Calculated properties

r²SCAN run on FeTh2Se5 (space group #15) finished: magnetic moment = 0.00 μB per atom
PBEsol run on MnPtGa (space group P63/mmc) finished: a = 4.295 Å, c-axis lattice parameter = 5.334 Å [measured: a = 4.331, c = 5.574 Å (300 K, neutron powder diffraction)]
PBE run on DyMg (space group #221) (remark: 4f moments left out) finished: magnetic moment = 0.00 μB per atom
LDA against the same mixture run on CsInTe3 (space group P21/c), compare: mixture finished: energy above the competing phase assemblage in the local-density approximation = 45 meV atom⁻¹
r2SCAN+U run on CsKVF7 (space group #59) finished: mass per unit volume = 3.44 g cm⁻³, ΔE vs. competing phases = 31 meV atom⁻¹
r2SCAN+rVV10 run on BaAlGe (space group #187) finished: magnetic moment = 0.00 μB per atom
r²SCAN run on TmTl3 (space group #123) finished: volume = 28.0 Å³/atom [measured: TmTl3 (Pm-3m): volume = 25.22 Å³/atom (diffraction)]
r2SCAN+rVV10 run on CaYPt2P2 (space group #187) finished: spectral bandwidth of optical hyperbolicity = 0.00 eV, chroma C* = 10, lightness L* = 74, redness (a*) = -1, CIE b* = 10, smallest eigenvalue of the plasma frequency tensor = 2.13 eV
r²SCAN run on LuGaF6 (space group #14) finished: heat of formation = -3.62 eV/atom
PET-MAD-S 1.6 (machine-learned potential) run on ZrHfN2 (space group #123) finished: stiffness matrix element C44 = 91.57 GPa, ν_VRH = 0.253, polycrystalline longitudinal sound velocity = 6.131 km/s, polycrystalline transverse sound velocity = 3.527 km/s, Debye temperature from elastic wave velocities = 510.9 K
LDA run on TiAlN2 (space group #122) finished: DOS near E_F (about ±0.2 eV) = 0.583 states/eV per atom
r²SCAN run on OsP3 (space group #2) finished: volume = 16.0 Å³/atom
r2SCAN, from the optical spectrum run on Mg3In (space group #139) finished: ω_p,intra = 8.03 eV
rev-vdW-DF2 run on SbAs4 (space group R-3m) finished: volume = 22.0 Å³/atom
r²SCAN run on NaLiMg3Sn2 (space group #46) finished: mass per unit volume = 3.42 g cm⁻³, ΔE vs. competing phases = 16 meV atom⁻¹, crystal binding energy relative to isolated atoms = 2.33 eV/atom, density of states at the Fermi level = 0.017 per eV per atom
PBE run on NbNiB (space group #63) finished: mass per unit volume = 7.98 g cm⁻³, ΔE vs. competing phases = -3 meV atom⁻¹, crystal binding energy relative to isolated atoms = 6.59 eV/atom, density of states at the Fermi level = 0.46 per eV per atom
r2SCAN, harmonic run on Li2PbGeS4 (space group P4122) finished: lowest optical phonon frequency ω_opt(Γ) in r2SCAN (< 0 if imaginary) = 40 1/cm, highest Γ-point phonon frequency without LO-TO splitting (r2SCAN) = 321 1/cm, r2SCAN frequency of the softest cell-doubling mode (imaginary shown as negative) = 15 1/cm, most negative vibrational frequency with the r2SCAN meta-GGA (0 if all frequencies are real) = 0 1/cm, highest r2SCAN phonon frequency = 338 1/cm, r²SCAN mean phonon frequency = 181 1/cm
r²SCAN run on Ag2ReF6 (space group #162) finished: mass per unit volume = 6.28 g cm⁻³, crystal binding energy relative to isolated atoms = 3.90 eV/atom
PET-OMAD-S (machine-learned potential) run on aluminum, uniaxial strain ∥ [001]: +1% finished: volume = 16.2 Å³/atom [measured: unstrained Al (Fm-3m): volume = 16.41 Å³/atom (diffraction)]
r²SCAN run on anti-CdI2-type dititanium oxide finished: heat of formation = -1.98 eV/atom
GFN1-xTB (tight binding) run on Al2PAs (space group #122) (remark: without LO-TO splitting) finished: ω_max(Γ) = 402 1/cm
LDA run on lead tetrafluoride (space group #139), two-dimensional structure, 2-layer-thick film finished: energy of cleavage = 0.48 J m-2
DD-RSH-CAM with spin-orbit coupling run on Fr3AlCl6 (space group #11) finished: computed bandgap = 7.61 eV
PBEsol run on HfSiSe (space group P4/nmm) finished: volume = 17.6 Å³/atom [measured: volume = 18.27 Å³/atom (diffraction)]
PBEsol run on HfTaNb2N4 (space group P-6m2) finished: volume = 10.7 Å³/atom
HSE06 run on RbScBr3 (space group P63/mmc) finished: computed bandgap = 0.00 eV
PBEsol run on Cs2AgSbCl6 double perovskite (space group Fm-3m), +1.2% biaxial strain in the (111) plane finished: electron effective mass m* = 0.35 m_0
PET-OMat-S+D3(BJ) (machine-learned potential) run on MoCrO5S (space group #6), two-dimensional structure, 1 monolayer finished: energy of cleavage = 0.26 J m-2
HSE06 run on Pb2Bi2Se5 (space group #164) finished: computed bandgap = 0.92 eV
r²SCAN run on EuNiP (space group #194) finished: mass per unit volume = 7.26 g cm⁻³, ΔE vs. competing phases = -72 meV atom⁻¹, crystal binding energy relative to isolated atoms = 4.50 eV/atom, density of states at the Fermi level = 1.12 per eV per atom
r²SCAN run on PaPtGe (space group #194) finished: heat of formation = -0.93 eV/atom
PBE run on manganese tetraboride (space group #14) finished: heat of formation = -0.29 eV/atom